Computed values

| formula | space group | system | measured | functional | result |
|---|---|---|---|---|---|
| LaCrO3 (lanthanum orthochromite) | R-3c | - | volume = 11.79 Å³/atom (diffraction) | r²SCAN+U+rVV10 | atomic volume 12 A^3/atom |
| γ-manganous sulfide | P6_3mc | - | - | r²SCAN+rVV10 | calculated band gap 2.4 eV |
| Ca2NiB2N2 | P-4m2 | - | - | DFT-PBE | D_calc 3.40 g cm⁻³; energy above the lowest-energy combination of other phases 171 meV atom⁻¹; E_coh 5.25 eV atom⁻¹; DOS at EF 0.12 per eV per atom |
| BaScGeH | P3m1 | at the lattice parameters of BaAlGeH | - | DFT-PBEsol | average distance from each atom to its closest neighbor 2.262 Å; average Sc-site bond length (first coordination sphere) 1.986 Å |
| Ge2CO2 | I-4m2 | sheet, 5 ML | - | SevenNet-0+D3(BJ) (machine-learned potential) | cleavage energy 0.5 J/m2 |
| LaCo2As2 | I4/mmm | - | net moment = 0.176 μB/atom (with 1.98 Co atoms per formula unit, at 10 K, from the magnetisation in a field, on a polycrystal) | DFT-PBE | maximum local moment m_max 0.79 Bohr magnetons; volume magnetization μ0M 0.22 T; absolute spin polarisation at the Fermi level 3 % |
| H2CdO2 | P-3m1 | -2.4% biaxial strain in the (0001) plane, other dimensions held | - | PBE+D3(BJ) | average distance from each atom to its closest neighbor 1.247 Å |
| NiPS | P213 | - | volume = 14.16 Å³/atom (diffraction) | DFT-r2SCAN | atomic volume 14 A^3/atom |
| ordered Ti0.5Zr0.5C | I4_1/amd | at the lattice parameters of HfZrC2 | - | PW91 | density of states within about 0.2 eV of the Fermi energy 0.157 states/eV per atom |
| BaB2P4 | C2 | - | - | r²SCAN+rVV10 | frequency of the softest optical mode at the Brillouin-zone center 91 cm⁻¹; frequency of the highest optical mode at the Γ point (LO–TO splitting included) 694 cm⁻¹ |
| W2TaC3 | P-6m2 | - | - | DFT-r2SCAN | atomic volume 11 A^3/atom |
| CaMn2As2 | P-3m1 | - | - | r²SCAN+rVV10, averaged at 300 K | mean hole effective mass mh* 0.45 m0 |